DFT results

K2HgGeTe4 (I-42m, no. 121) by HSE => calculated minimum direct band gap 1.07 eV, calculated E_g^SOC 0.75 eV
LaHO (P4/nmm), holes by HSE06 with spin–orbit coupling => maximum power factor divided by relaxation time at 600 K 7.9 ×10¹⁰ W/(m K² s)
La2Ti4PdRh3 (Amm2) by optB88-vdW => D(E) averaged from about 0.4 eV below to about 0.4 eV above E_F 0.908 states/eV per atom
MoO3-II (P21/m), O vacancy, site 2e at 0.6 0.25 0.18, in equilibrium with the phases into which the crystal would decompose by r2SCAN+rVV10 with HSE06 band edges (remark: further charges may be stable) => formation energy at the VBM for charge state +2 -2.89 eV, formation energy at the VBM for charge state +1 -0.85 eV, formation energy at the VBM for charge state 0 1.71 eV
Mg5Sn3(CN2)2N6 (R-3m, no. 166) by HSE => calculated E_g 3.57 eV
VCuO2 (P63/mmc), on the lattice of ScCuO2 by GGA-PBEsol => magnetic moment 0.50 μB/atom
Y-Mg-Ga compound Y2MgGa2 (P4/mbm, no. 127) by r²SCAN => Drude plasma frequency 3.16 eV, square root of the mean-square Fermi velocity 4.03 ×10⁵ m/s, electrical resistivity times electron MFP 20.6 ×10⁻¹⁶ Ω m², minimum plasma frequency 2.76 eV, largest principal value of ω_p 3.84 eV, product of resistivity and electron mean free path along the most favourable axis 13.4 ×10⁻¹⁶ Ω m²
C16H16N4O (P-1, no. 2) by r2SCAN+rVV10 => 2p-projected electron count per C site in the occupied bands 2.8, normalized first moment of the occupied C 2p projected density of states about the VBM -5.46 eV, 1s-projected electron count per H site in the occupied bands 0.6, normalized first moment of the occupied H 1s projected density of states about the VBM -6.61 eV, 2p-projected electron count per O site in the occupied bands 4.5, normalized first moment of the occupied O 2p projected density of states about the VBM -4.88 eV
anticotunnite dilithium oxide, P = 12 GPa by HSE => lattice parameter along the a axis 4.873 Å, lattice parameter b 2.966 Å, cell length c 5.597 Å, D_calc 2.453 g/cm^3, average nearest-neighbor distance 1.879 Å, smallest first-neighbour distance of oxygen 1.862 Å [expt.: Li2O (Fm-3m) at ambient pressure: density 2 g/cm³ (293 K)]
Ti3NbSn2N2 (P3m1) by r²SCAN => real permittivity ε′ at 633 nm -2.7, Im(ε) at 633 nm 17
orthorhombic barium silicide (Pnma, no. 62) by r²SCAN => band-gap shift per unit pressure -64.0 meV/GPa, calculated V(dE_g/dV) 2.15 eV, calculated V(∂E_g^dir/∂V) 1.86 eV, hydrostatic bulk modulus 33.7 GPa [expt.: bulk modulus 27.9 GPa]
MgPt3O6 (magnesium platinum oxide) (Cmmm, no. 65), substitutional lithium on the magnesium site, on 1 of 4 sublattice sites by mBEEF (remark: doubtful) => total spin moment m_s of the cell 0.333 μB, max. atomic spin moment m_s 0.082 μB
RaNp2N4 (Fd-3m) by r²SCAN => cohesive energy (E_coh) 5.47 eV/atom, formation energy with SOC -1.319 eV/atom
NbRu2Pt (P4/mmm), Ta substituting for Nb, 1 in 8 by r2SCAN+rVV10 => D(E) averaged from about 0.4 eV below to about 0.4 eV above E_F 0.716 states/eV per atom
tungsten(VI) oxytetrafluoride (WOF4) (I4, no. 79) by vdW-DF2 => calculated E_g 4.14 eV
Ca5SeS4 (C2/m), at 600 K by r²SCAN => lattice thermal conductivity (k_L) 4.7 W/(m·K), κ_L (isotopically pure) 4.8 W/(m·K), phonon thermal conductivity κ_ph in grains of size 100 nm 3.5 W/(m·K), thermal diffusivity due to phonons 2.7 mm²/s, C_V 1.72 MJ/(m³ K), specific-heat-weighted anharmonic phonon linewidth in percent of frequency 2.1
Mg-Er-Ni compound MgErNi4 (F-43m, no. 216) by r²SCAN => D(E) averaged from about 0.2 eV below to about 0.2 eV above E_F 0.760 states/eV per atom, spin polarisation near the Fermi level -24.77 %, max. atomic spin moment m_s 2.861 μB
Ca-Pd-Ga compound Ca3Pd6Ga2 (Im-3m, no. 229) by r²SCAN => average volume per atom 19.5 Å3/atom
Ca2PI (R-3m, no. 166) by LDA (remark: without LO-TO splitting) => top zone-centre optical mode 264 cm⁻¹
Ni-Ru compound NiRu2 (Cmcm, no. 63) by r²SCAN => ρλ product along the least favorable axis 11.1 ×10⁻¹⁶ Ω m²
zirconium disulphide (ZrS2) (Fd-3m, no. 227), 600 K by r²SCAN => lattice thermal conductivity (k_L) 2.4 W/(m·K), κ_L (isotopically pure) 2.4 W/(m·K), phonon thermal conductivity κ_ph in grains of size 100 nm 1.7 W/(m·K), thermal diffusivity due to phonons 1.4 mm²/s, C_V 1.69 MJ/(m³ K), specific-heat-weighted anharmonic phonon linewidth in percent of frequency 7.1
ScZnInSn (Pmmm), 119Sn Mössbauer spectrum by r²SCAN => Sn IS vs. CaSnO3 or SnO2 2.11 mm/s, ΔE_Q(Sn) -1.65 mm/s, tin electric field gradient (V_zz) 19.7 ×10²¹ V/m², asymmetry parameter of the electric field gradient at Sn 0.19
BaSrF4 (barium strontium fluoride) (R-3m, no. 166) by HSE => calculated minimum direct band gap 8.77 eV, calculated E_g^SOC 8.69 eV
CoAuAl2 (P4/mmm) by r²SCAN (remark: metallic, and in good metals electrons carry most of the heat) => K/G 2.21, speed of sound (longitudinal) 5.24 km s⁻¹, speed of sound (transverse waves) 2.78 km s⁻¹, average sound velocity 3.11 km s⁻¹, Debye temperature 387 K, κ_L,min 1.0 W/(m·K)
SiC (110) (F-43m) with a cubic SiGe (110) overlayer by r2SCAN+rVV10 => work of separation 3.01 J m-2, shortest nearest-neighbor distance across the interface 1.88 Å, interfacial dipole shift 0.19 eV
TiRuCoGe (titanium ruthenium cobalt germanide) (F-43m, no. 216) by HSE => calculated E_g 0.00 eV
CuMg(SO4)2 (P21/c, no. 14) by r²SCAN => E_f -1.68 eV/atom
K4CePu3S8 (potassium cerium plutonium sulfide) (R-3m, no. 166) by r2SCAN+rVV10 => nearest-neighbour Pu–S distance 2.82 Å, nearest-neighbour Ce–S distance 2.85 Å, nearest-neighbour K–S distance 3.18 Å
Ba2SiSe5 (Cm) by r²SCAN => refractive index for light polarized at θ = 69° from z and φ = 180° from x 2.313, n_b 2.380, refractive index for light polarized at θ = 21° from z and φ = 0° from x 2.420
Zn2VIO7 (Pc) by r2SCAN shifted to the HSE06 gap => refractive index at 589 nm approximately along c* 2.05, index of refraction for b-polarized light (589 nm) 2.14, index of refraction at 3° to the a-axis for a wavelength of 589 nm 2.20
tetragonal Ti2N (110) with an α-Pt2Si (101) overlayer by r2SCAN+rVV10 => work of separation 4.48 J m-2, shortest nearest-neighbor distance across the interface 2.49 Å, work function of Pt2Si minus that of Ti2N 1.61 eV
amorphous In62Ge18Sn13Zn7 oxide by r2SCAN+rVV10 (remark: a learned potential made the glass) => site-averaged Ge Born charge 3.46 e, site-averaged In Born charge 3.29 e, site-averaged O Born charge -2.06 e, site-averaged Sn Born charge 4.00 e, site-averaged Zn Born charge 2.18 e